First-principles data

SrNb₂O₃(PO₄)₂ (space group No. 166), holes by r²SCAN with spin–orbit coupling → highest power factor over relaxation time (300 K) 22 ×10¹⁰ W/(m K² s), highest power factor over relaxation time (600 K) 21 ×10¹⁰ W/(m K² s), highest power factor over relaxation time (900 K) 21 ×10¹⁰ W/(m K² s)
2H-VTe₂ (space group No. 194) by PBEsol+SOC → net moment 0.30 μB/atom
Mg2Ir3In (space group Cmmm) by r2SCAN → mean Bader charge (Mg) 1.63 e, mean Bader charge (Ir) -1.36 e, mean Bader charge (In) 0.82 e
Cr(SeO₃)F (space group No. 2) by r²SCAN+U → rms displacement along one axis at 0 K (Cr) 0.037 Å, rms displacement along one axis at 0 K (Se) 0.037 Å, rms displacement along one axis at 0 K (O) 0.059 Å, rms displacement along one axis at 0 K (F) 0.062 Å
BaCdAl2Si (space group Imm2) by SCAN+rVV10 (remark: doubtful: it includes the strain energy of another functional's geometry) → energy of formation -0.30 eV/atom
Sr₂Cu₅Zn₄ (space group No. 69) by r2SCAN → volume 17.9 Å³/atom
AgCuZrTe₃ (401̄) surface (space group No. 12), outermost layer Te, subsurface Cu and Te by r²SCAN+rVV10 → outer atoms move out from slab middle (Te) 0.07 Å
Ba₃SrGa (space group No. 136) by r2SCAN → mean Bader basin volume (Ba) 50.6 Å³, mean Bader basin volume (Sr) 55.1 Å³, mean Bader basin volume (Ga) 46.0 Å³
monoclinic MoO₂(100)/orthorhombic BaAg₂(011) stack by r²SCAN+rVV10 → work of separation 1.21 J/m², shortest distance across 2.47 Å, contact potential 2.07 eV
Y₃MgAu₃In₂ (space group No. 38) by r2SCAN → quadrupole coupling size (In) 149 MHz, highest NQR line (In) 24.8 MHz
K₂AgSb (space group No. 63) by HSE06 → volume 35.0 Å³/atom; vs measured: K2AgSb (C2221): volume = 33.97 Å³/atom (diffraction)
Cs2PtF4Cl2 (space group I4/mmm), (100) surface, 3.5 Å film by LDA → surface ionization energy 6.50 eV
FeSb₄ (space group No. 20) by r2SCAN → electron mass (along a) 0.93 m_e, electron mass (along c) 1.1 m_e, electron mass (along b) 1.3 m_e
Co2Ni5Pd (space group Pbam) by r2SCAN → field gradient Vzz (Co) 1.18 ×10²¹ V/m², field gradient's asymmetry (Co) 0.27, quadrupole coupling size (Co) 12.0 MHz, highest NQR line (Co) 2.54 MHz, field gradient Vzz (Pd) -0.75 ×10²¹ V/m², field gradient's asymmetry (Pd) 0.95
LaMoN3 (space group C2/c), holes by HSE06 with spin–orbit coupling → Seebeck coefficient at 900 K (doping 1e+18 per cm³) 833 μV/K, Seebeck coefficient at 900 K (doping 1e+19 per cm³) 634 μV/K, Seebeck coefficient at 900 K (doping 1e+20 per cm³) 436 μV/K, Seebeck coefficient at 900 K (doping 1e+21 per cm³) 240 μV/K
Ag4Au3Sn (space group Immm) by r2SCAN → field gradient Vzz (Sn) -6.23 ×10²¹ V/m², field gradient's asymmetry (Sn) 0.74